Mg2La3In in Cmmm | PBEsol (remark: without LO-TO splitting) | highest phonon wavenumber at q = 0 (without LO–TO splitting): 201 cm-1
Sr2MnTeO6 (101) in I4/m, outermost layer half a plane of Mn, subsurface O | r2SCAN+U | vertical relaxation of surface manganese (negative towards the centre of the slab): -0.45 Å
Gd3MoO7 in Pnma | HSE06 | magnitude of the largest Gd magnetic moment within atomic spheres: 6.88 μ_B | magnitude of the largest Mo magnetic moment within atomic spheres: 0.50 μ_B
TbOs2Si2 in I4/mmm | r²SCAN | reflectance at a wavelength of 450 nm: 37 % | reflectance at a wavelength of 550 nm: 37 % | reflectance at a wavelength of 633 nm: 41 % | reflectance at a wavelength of 650 nm: 44 %
ordered CuIn0.5Al0.5S2 in I-42m | r2SCAN shifted to the HSE06 gap | calculated energy difference ΔE (absorption onset minus band gap): 0.04 eV | photon energy at which the direct absorption coefficient reaches 10 μm⁻¹: 3.02 eV | direct contribution to the absorption coefficient at 589 nm: 3.1 per μm | theoretical maximum power conversion efficiency of a 0.5 μm thick solar cell from direct absorption: 25.3 %
Pd6Al in R-3m | r²SCAN | imaginary part of the dielectric constant due to interband transitions at 3 eV: 10 | imaginary part of the dielectric constant due to interband transitions at 5 eV: 5.4
luzonite-type In0.25Ga0.75P | r²SCAN | hole Fröhlich polaron binding energy: 12 meV | electron polaron binding energy (Fröhlich model): 7 meV
La8In2Ga in Immm | r²SCAN | ⟨q_Bader⟩(La): 0.67 e | ⟨q_Bader⟩(In): -1.76 e | ⟨q_Bader⟩(Ga): -1.86 e
TiFeZn4 in F-43m | r²SCAN | volume: 14.0 Å^3/atom
COTe in R3m, +1% uniaxial strain along [11-20] | TASK (remark: doubtful) | hole effective mass (harmonic mean over directions): 2.128 m0
SrBi5O9 in P1 | r2SCAN+rVV10 | sliding energy barrier: 11.55 meV/Å^2
KYCuBr5 in C2/c | r2SCAN+rVV10 | EFG V_zz (K): 1.98 ×10²¹ V/m² | asymmetry parameter of the electric field gradient at K: 0.43 | magnitude of C_Q(K): 2.88 MHz | highest-frequency K NQR line: 1.48 MHz | EFG V_zz (Y): 2.18 ×10²¹ V/m² | asymmetry parameter of the electric field gradient at Y: 0.91
Cr2MoO8 in Cmm2 | r2SCAN+U+rVV10 | shear modulus G: 36.2 GPa | Young's modulus of elasticity: 93.2 GPa | Poisson ratio (ν): 0.29 | theoretical density: 3.79 g/cc | bulk modulus: 37.1 GPa | universal elastic anisotropy index: 5.7
Al6Sb4O15 in P3 | r²SCAN | ΔH_f: -2.54 eV atom⁻¹
CaZrSb in P4/nmm | r2SCAN+rVV10 | shear modulus G: 39.2 GPa | Young's modulus of elasticity: 98.2 GPa | Poisson ratio (ν): 0.25 | theoretical density: 5.29 g/cc | bulk modulus: 66.2 GPa | universal elastic anisotropy index: 0.41
Sr3Si2P4 in C2/c | r2SCAN+SOC (remark: The undoped crystal's own electrons and holes change the coefficient by 10 μV/K or more up to 10¹⁸ per cm³ at 900 K, and the second set's often at heavier doping and lower temperature too. Those values hang on the gap, and on giving electrons and holes the same relaxation time. r2SCAN usually makes a gap too narrow. HSE06 gives these bands a gap of 1.56 eV) | electrical conductivity per relaxation time σ/τ of the undoped material in its most conductive direction at 600 K: 0.00012 ×10¹⁸ per Ω m s | electrical conductivity per relaxation time σ/τ of the undoped material in its most conductive direction at 900 K: 0.010 ×10¹⁸ per Ω m s | second-largest principal value of intrinsic σ/τ at 600 K: 0.00010 ×10¹⁸ per Ω m s | second-largest principal value of intrinsic σ/τ at 900 K: 0.0084 ×10¹⁸ per Ω m s | undoped conductivity-to-relaxation-time ratio in the third most conductive principal direction at 600 K: 2.4e-05 ×10¹⁸ per Ω m s | undoped conductivity-to-relaxation-time ratio in the third most conductive principal direction at 900 K: 0.0026 ×10¹⁸ per Ω m s
LaInPO (01-15) in R-3m, outermost layer O, subsurface In | r²SCAN | vertical relaxation of surface oxygen (negative towards the centre of the slab): -0.24 Å
Ba3Sb4O in P21/c | r2SCAN+rVV10 | convex hull distance ΔE_hull: 0.0 meV atom⁻¹ | cohesive energy: 3.99 eV atom⁻¹ | theoretical density: 5.63 g/cc | formation energy per atom including spin-orbit coupling: -1.408 eV atom⁻¹
strontium lanthanum gallate in I4mm, Zr_La | DD-RSH-CAM (remark: further charges may be stable) | ε(+1/0) − E_v: 5.39 eV | E_c − ε(+1/0): 0.53 eV
TaSn2 in Fddd | PET-OMAD-S (machine-learned potential) | volume: 21.8 Å^3/atom; vs measured: volume 22.04 Å³/atom (diffraction)
IrPtSi2 in P21/c, m/n superlattice, m = 2, n = 2 | HSEsol | calculated bandgap energy: 0.00 eV
LiPb(10-11) (R-3m)/GdTaO4(11-1) (P2/c) interface | r2SCAN+rVV10 with HSE06 band edges (remark: this method failed a lab check: a barrier's change between two metals on one substrate; 4f levels left out) | n-type Schottky barrier height: 0.595 eV | p-type Schottky barrier height: 5.01 eV
Ca2ZnAsP in Cmc21, temperature: 300 K | r²SCAN | median phonon mean free path for heat conduction: 23 nm | median velocity of the phonons responsible for heat conduction: 2.7 km/s | median lifetime of heat-carrying phonons: 7.7 ps
Ta2MnOs in P4/mmm | r²SCAN | ΔH_f: -0.25 eV atom⁻¹
Ti3Rh4Cu in P4/mmm | r²SCAN | shear modulus G: 45.7 GPa | Young's modulus of elasticity: 128 GPa | Poisson ratio (ν): 0.40 | theoretical density: 9.09 g/cc | bulk modulus: 208 GPa | universal elastic anisotropy index: 4.6
diamond cubic elemental silicon, (S_Si + Sn_Si) complex | HSE06 | M_tot (q = +2): 0 μ_B | M_tot (q = +1): 1 μ_B | M_tot (q = 0): 0 μ_B
Rb2Hg3Se4 in Ibam | r2SCAN+rVV10 | Rb phonon band center: 63 cm-1 | Hg phonon band center: 64 cm-1 | Se phonon band center: 123 cm-1
Au(BF4)F in P4/n | HSE06 | magnitude of the largest Au magnetic moment within atomic spheres: 0.53 μ_B
Ca3InP3 in Pnma | r²SCAN | bulk modulus: 52 GPa
Pt15Zn4Sn in P4/mmm | r²SCAN | ρ × λ (worst axis): 22.3 ×10⁻¹⁶ Ω m²
Mg2HfTi2CN4 in R3m | PBEsol | theoretical density: 6.31 g/cc | ΔE vs. competing phases: 81 meV atom⁻¹ | DOS at the Fermi level: 0.07 per eV per atom
ScHfNi2Sb2 in I-42d | r²SCAN | spectral width of the hyperbolic regime: 0.00 eV | average interband dielectric loss factor ε″ over the 800–2500 nm band: 1.6